DFT results

PBEsol gives Zn2AuAlS4 [I-42m] a modulus of elasticity in shear of 27 GPa and a modulus of elasticity in tension of 72 GPa.
r2SCAN gives TaAu2 [I4/mmm] a modulus of elasticity in shear of 31 GPa and a modulus of elasticity in tension of 88 GPa.
r2SCAN+U predicts that Cs2KCuF6 [Fm-3m] has a modulus of elasticity in shear of 20 GPa and a modulus of elasticity in tension of 53 GPa.
r2SCAN+rVV10 gives Y(NO3)3 [P21/c] a modulus of elasticity in shear of 15.3 GPa, a modulus of elasticity in tension of 38.8 GPa, a Poisson ratio (ν) of 0.27, a crystal density of 2.88 g/cm^3, a B of 25.3 GPa and a universal anisotropy index A^U of 1.6.
r2SCAN+rVV10 gives La4SiTe3 [P2/c] a modulus of elasticity in shear of 31.2 GPa, a modulus of elasticity in tension of 79.6 GPa, a Poisson ratio (ν) of 0.27, a crystal density of 6.06 g/cm^3, a B of 58.6 GPa and a universal anisotropy index A^U of 2.1.
r2SCAN gives TlSn2(PO4)3 [R-3c] a modulus of elasticity in shear of 53.7 GPa, a modulus of elasticity in tension of 142 GPa, a Poisson ratio (ν) of 0.32, a crystal density of 4.80 g/cm^3, a B of 129 GPa and a universal anisotropy index A^U of 0.50.
r2SCAN gives Cu3GeS4 [I-42m] a modulus of elasticity in shear of 34 GPa and a modulus of elasticity in tension of 90 GPa.
r2SCAN+U gives Pb2CoWO6 [C2/m] a modulus of elasticity in shear of 44.2 GPa, a modulus of elasticity in tension of 121 GPa, a Poisson ratio (ν) of 0.37, a crystal density of 9.78 g/cm^3, a B of 149 GPa and a universal anisotropy index A^U of 0.85.
r2SCAN gives MoP [Pnma] a modulus of elasticity in shear of 120 GPa, a modulus of elasticity in tension of 301 GPa, a Poisson ratio (ν) of 0.25, a crystal density of 7.26 g/cm^3, a B of 197 GPa and a universal anisotropy index A^U of 0.44. As measured, MoP (P-6m2) has a density of 7.34 g/cm³. As measured, MoP (WC-type hexagonal, P-6m2) has a bulk modulus of 213 GPa (powder, 300 K, high-pressure synchrotron XRD).
r2SCAN predicts that MgCrN2 [P63/mmc] has a modulus of elasticity in shear of 196 GPa, a modulus of elasticity in tension of 448 GPa, a Poisson ratio (ν) of 0.15, a crystal density of 5.00 g/cm^3, a B of 210 GPa and a universal anisotropy index A^U of 0.06.
r2SCAN gives Fe2Pd3 [Cmcm] a modulus of elasticity in shear of 43 GPa and a modulus of elasticity in tension of 120 GPa.
r2SCAN gives Ca2Al2Ge3 [C2/m] a modulus of elasticity in shear of 34.4 GPa, a modulus of elasticity in tension of 85.6 GPa, a Poisson ratio (ν) of 0.25, a crystal density of 3.68 g/cm^3, a B of 55.7 GPa and a universal anisotropy index A^U of 0.35.
r2SCAN predicts that BaTaSbO6 [P-31c] has a modulus of elasticity in shear of 40.1 GPa, a modulus of elasticity in tension of 105 GPa, a Poisson ratio (ν) of 0.31, a crystal density of 6.26 g/cm^3, a B of 83.4 GPa and a universal anisotropy index A^U of 1.5.
r2SCAN predicts that Np2Rh2In [P4/mbm] has a modulus of elasticity in shear of 33.8 GPa, a modulus of elasticity in tension of 91.5 GPa, a Poisson ratio (ν) of 0.35, a crystal density of 12.3 g/cm^3, a B of 105 GPa and a universal anisotropy index A^U of 0.15.
r2SCAN predicts that Y2Co2IrB6 [Cmmm] has a modulus of elasticity in shear of 148 GPa, a modulus of elasticity in tension of 361 GPa, a Poisson ratio (ν) of 0.22, a crystal density of 7.72 g/cm^3, a B of 217 GPa and a universal anisotropy index A^U of 0.04.
r2SCAN+rVV10 gives Sc2SbTe [P63/mmc] a modulus of elasticity in shear of 43 GPa and a modulus of elasticity in tension of 106 GPa.
r2SCAN+rVV10 predicts that Ac3BiO [Pm-3m] has a modulus of elasticity in shear of 10 GPa and a modulus of elasticity in tension of 30 GPa.
r2SCAN gives Sr3La4O9 [Cc] a modulus of elasticity in shear of 45.5 GPa, a modulus of elasticity in tension of 118 GPa, a Poisson ratio (ν) of 0.30, a crystal density of 6.13 g/cm^3, a B of 98.5 GPa and a universal anisotropy index A^U of 0.23.
r2SCAN predicts that Na2HgGeTe4 [I-42m] has a modulus of elasticity in shear of 7 GPa and a modulus of elasticity in tension of 19 GPa.
r2SCAN predicts that HfTi2Al5 [I4/mmm] has a modulus of elasticity in shear of 86 GPa and a modulus of elasticity in tension of 207 GPa.
r2SCAN gives La2Y2Ag [I4/mmm] a modulus of elasticity in shear of 24.2 GPa, a modulus of elasticity in tension of 60.4 GPa, a Poisson ratio (ν) of 0.25, a crystal density of 5.99 g/cm^3, a B of 39.8 GPa and a universal anisotropy index A^U of 0.58.
r2SCAN predicts that Mg2In9Ga [P4/mmm] has a modulus of elasticity in shear of 6.9 GPa, a modulus of elasticity in tension of 19.8 GPa, a Poisson ratio (ν) of 0.43, a crystal density of 6.56 g/cm^3, a B of 44.9 GPa and a universal anisotropy index A^U of 0.26.
r2SCAN gives Sc2ZrFeCu2Al3 [Amm2] a modulus of elasticity in shear of 49.8 GPa, a modulus of elasticity in tension of 129 GPa, a Poisson ratio (ν) of 0.30, a crystal density of 4.95 g/cm^3, a B of 107 GPa and a universal anisotropy index A^U of 0.42.
r2SCAN gives LiNdTi2O6 [Pmc21] a modulus of elasticity in shear of 72 GPa and a modulus of elasticity in tension of 185 GPa.
r2SCAN predicts that Nb6RhPd [I4/mmm] has a modulus of elasticity in shear of 40.4 GPa, a modulus of elasticity in tension of 113 GPa, a Poisson ratio (ν) of 0.40, a crystal density of 9.30 g/cm^3, a B of 194 GPa and a universal anisotropy index A^U of 0.88.
r2SCAN+rVV10 gives LaScTe3 [Pnma] a modulus of elasticity in shear of 25.4 GPa, a modulus of elasticity in tension of 65.3 GPa, a Poisson ratio (ν) of 0.28, a crystal density of 5.97 g/cm^3, a B of 49.3 GPa and a universal anisotropy index A^U of 0.48.
r2SCAN predicts that LaSc2Ga4 [Immm] has a modulus of elasticity in shear of 52.5 GPa, a modulus of elasticity in tension of 128 GPa, a Poisson ratio (ν) of 0.22, a crystal density of 5.54 g/cm^3, a B of 76.3 GPa and a universal anisotropy index A^U of 0.18.
r2SCAN predicts that Hf4CN [I41md] has a modulus of elasticity in shear of 106 GPa, a modulus of elasticity in tension of 268 GPa, a Poisson ratio (ν) of 0.27, a crystal density of 12.9 g/cm^3, a B of 194 GPa and a universal anisotropy index A^U of 1.0.
r2SCAN+U predicts that LiNi2GaO4 [Cmmm] has a modulus of elasticity in shear of 104 GPa and a modulus of elasticity in tension of 262 GPa.
r2SCAN gives CdZn4Si2O8(O2) [C2221] a modulus of elasticity in shear of 29 GPa and a modulus of elasticity in tension of 80 GPa.
r2SCAN+rVV10 gives C3H10Cd2N2Se2 [Cmc21] a modulus of elasticity in shear of 7.2 GPa, a modulus of elasticity in tension of 19.6 GPa, a Poisson ratio (ν) of 0.36, a crystal density of 3.19 g/cm^3, a B of 23.2 GPa and a universal anisotropy index A^U of 1.4.
r2SCAN predicts that Sc6Ru7Al16 [Fm-3m] has a modulus of elasticity in shear of 76.4 GPa, a modulus of elasticity in tension of 194 GPa, a Poisson ratio (ν) of 0.27, a crystal density of 5.01 g/cm^3, a B of 140 GPa and a universal anisotropy index A^U of 0.46.